crystal; space group; system; measured; functional; remark; result
Mn2CuPdNi2; P4/mmm, #123; at 4 GPa; -; GGA-PBEsol; -; "density of states within about 0.2 eV of the Fermi level 0.499 states/eV per atom; spin polarisation near the Fermi level -6.92 %; largest spin moment on one atom 3.476 μB"
Nb2Te6I; P21/c, #14; -; -; r2SCAN+rVV10; -; "electrons per atom (filled shells, I 5p) 5.3; band centre from the valence band top (filled shells, I 5p) -2.53 eV"
KV4O10; Cmcm, #63; -; -; r2SCAN+D4; -; energy of formation -2.58 eV/atom
Tm15Co16Ni17; F-43m, #216; -; -; r²SCAN; 4f moments left out; "largest atomic moment 1.75 μB; magnetisation 0.35 T; size of the spin polarisation at Fermi level 46 %; lead of parallel spins over the best other order 41 meV per magnetic atom"
CsAgZn2Cl6; C2/c, #15; -; -; r2SCAN+rVV10; -; "electron density of states mass 0.40 m_e; effective density of conduction states at 300 K 6.3e+18 per cm³; distance to the next conduction band 1.32 eV; hole mass 17 m_e; hole density of states mass 14 m_e; effective density of valence states at 300 K 1.3e+21 per cm³"
PtVTe4; C2/m, #12; -; -; r2SCAN+rVV10; -; states at the Fermi level 0.38 per eV per atom
LiBaB3S6; Cc, #9; -; -; r²SCAN; -; "strongest Raman line 73 cm-1; strongest Raman line percent of area 11; strongest Raman line efficiency 100 ×10⁻⁹ per cm per sr; total Raman efficiency 950 ×10⁻⁹ per cm per sr; mean electronic permittivity 3.98"
HfTe3 (001)/Ni (110); -; -; -; r2SCAN+rVV10; -; "work of separation 1.62 J/m²; shortest distance across 2.47 Å; contact potential 0.80 eV"
AcPtPuO6; P-31c, #163; -; -; r²SCAN; -; "nearest neighbours (Pt–O) 2.02 Å; nearest neighbours (Pu–O) 2.15 Å; nearest neighbours (Ac–O) 2.52 Å"
InGeO3; P-31m, #162; -; -; r²SCAN; -; "gap slope with pressure 73.7 meV/GPa; calculated gap slope with log volume -8.32 eV; calculated least direct gap slope with log volume -9.74 eV; hydrostatic bulk modulus 113 GPa"
MgCo4NiSi2; P4/mmm, #123; -; -; GGA-PBEsol; -; bulk modulus 209 GPa
alpha-Al2O3; R-3c; Al vacancy; -; HSE; -; "zero phonon line (electron capture at charge -2) 5.69 eV; relaxation energy (electron capture at charge -2) 1.58 eV; mean phonon energy (electron capture at charge -2) 81 meV; lower bound on the Huang Rhys factor (electron capture at charge -2) 19.4; classical barrier to nonradiative capture (electron capture at charge -2) 2.68 eV; emission peak if radiative (electron capture at charge -2) 4.11 eV"
C6H6BrN; P21/m, #11; -; volume 11.43 Å³/atom (120 K, diffraction); rVV10; -; volume 10.9 Å³/atom
tin sesquioxide; C2/m, #12; sheet, 1 layer; -; rVV10; -; cleavage energy 0.47 J/m2
TaB (010) on top of cubic CdS (110); -; -; -; r2SCAN+rVV10 with HSE06 band edges; this method failed a lab check: a barrier's change between two metals on one substrate; "electron barrier -0.05 eV; hole barrier 2.16 eV"
MgScSe2; P-3m1, #164; -; -; r²SCAN; -; "permittivity at 633 nm (ε1) 1.2; permittivity at 633 nm (ε2) 1.6"
C5H5CuIN3O; C2/c, #15; -; -; r2SCAN+rVV10; -; "elastic constant (C11) 44.7 GPa; elastic constant (C12) 10.1 GPa; elastic constant (C13) 13.9 GPa; elastic constant (C22) 24.6 GPa; elastic constant (C23) 12.2 GPa; elastic constant (C33) 23.0 GPa"
ScZn5; P6/mmm; -; -; MACE-MPA-0 (machine-learned potential); -; "shear modulus (Hill average) 52.60 GPa; Young's modulus (Hill average) 129.4 GPa; elastic constant C11 134.7 GPa; elastic constant C12 41.78 GPa; elastic constant C13 48.08 GPa; elastic constant C33 180.1 GPa"
GdAmV2O8; I-4m2, #119; -; -; r²SCAN; -; net moment 0.00 μB/atom
Ti2SiGeO8; I-4m2, #119; on the lattice of Sn2SiGeO8; -; GGA-PBEsol; -; "mean electronic relative permittivity 6.387; long-wavelength refractive index (mean over directions) 2.527; birefringence (extraordinary less ordinary index) 0.042"
Mg2Ga2S5; P-3m1; sheet, 2 layers; -; PET-OMAD-S+D3(BJ) (machine-learned potential); -; cleavage energy 0.41 J/m2
dichromium carbide; Pbcn, #60; -; -; r²SCAN; -; "states at the Fermi level per eV per atom of its element (Cr 3d) 0.64; states at the Fermi level per eV per atom of its element (C 2p) 0.11"
Ca2AgPt3; R-3m, #166; -; -; GGA-PBEsol; without LO-TO splitting; top optical phonon 240 cm-1
Ti5ON4; Immm, #71; -; -; r2SCAN+DMFT at 600 K with a fixed double counting, paramagnetic; -; "paramagnet's gap by DMFT 0.0 eV; mass enhancement by DMFT 1.25; electronic heat capacity coefficient γ by DMFT, per formula unit 14.4 mJ/(mol K²); instantaneous local moment by DMFT 1.456 μB; lasting local moment by DMFT 0.16 μB"